Computed values

Within r2SCAN+rVV10, AlN₃Cl₂ [P-1, No. 2] (remark: without LO-TO splitting) is found to have a top optical phonon of 2301 cm⁻¹. AlNa₂BS₄ [C2, No. 5] was studied in r2SCAN+rVV10 (remark: without LO-TO splitting), where its top optical phonon equals 626 cm⁻¹. Within r2SCAN, Pb₂NaSbTe₄ [C2/m, No. 12] (remark: without LO-TO splitting) is found to have a top optical phonon of 147 cm⁻¹. Within MACE-MPA-0+D3(BJ) (machine-learned potential), LiO₃Br [R3m, No. 160] (remark: without LO-TO splitting) is found to have a top optical phonon of 717 cm⁻¹. Mg₃S₂Se [I-4m2, No. 119] was studied in PBEsol (remark: without LO-TO splitting), where its top optical phonon equals 367 cm⁻¹. AlB2-type ZrB₂ (external pressure of 5 GPa) was studied in PBEsol (remark: without LO-TO splitting), where its top optical phonon equals 809 cm⁻¹. defect chalcopyrite CdAl2S4 [I-4] was studied in r2SCAN (remark: without LO-TO splitting), where its top optical phonon equals 450 cm⁻¹. Measurements on it find a highest zone-centre phonon of 446.9 cm⁻¹ (single crystal, Raman scattering at room temperature). Within PBEsol, sinoite (Si₂N₂O) (remark: without LO-TO splitting) is found to have a top optical phonon of 1059 cm⁻¹. BiOI [I4/mmm, No. 139] was studied in r2SCAN+rVV10 (remark: without LO-TO splitting), where its top optical phonon equals 466 cm⁻¹. CoV₃ [Pm-3n, No. 223] was studied in r2SCAN (remark: without LO-TO splitting), where its top optical phonon equals 379 cm⁻¹. Within PET-OMAD-S (machine-learned potential), ilmenite CdSnO3 [R-3] (remark: without LO-TO splitting) is found to have a top optical phonon of 588 cm⁻¹. ordered Sc₀.₅In₀.₅N [R3m, No. 160] was studied in PBEsol (remark: without LO-TO splitting), where its top optical phonon equals 588 cm⁻¹.